Values from experiment

Experiment gives MnH12C6N4Cl2O2 (P21/c, 54 atoms per cell, 100 K, diffraction) a cell volume V of 592 Å³. Experiment gives K2PrZrP3O12 (P213, Z = 4, diffraction) a cell volume V of 1110 Å³. Experiment gives MnAl2O4 (spinel, Fd-3m, 56 atoms per cell, 6% Mn on B site, X-ray diffraction) a cell volume V of 556 Å³.